crystal & space group & method & remark & E_form [eV/atom] & lab value \\
\hline
PtSnMoS₆ & P3m1, trigonal & r²SCAN+rVV10 & - & -0.56 & - \\
cristobalite-type PNO & I2₁2₁2₁, orthorhombic & HSE06 & doubtful: it includes the strain energy of another functional's geometry & -1.31 & PNO (alloy, I-42d): formation enthalpy = -371.7 kJ/mol (298 K, high-temperature solution calorimetry in sodium molybdate melt) \\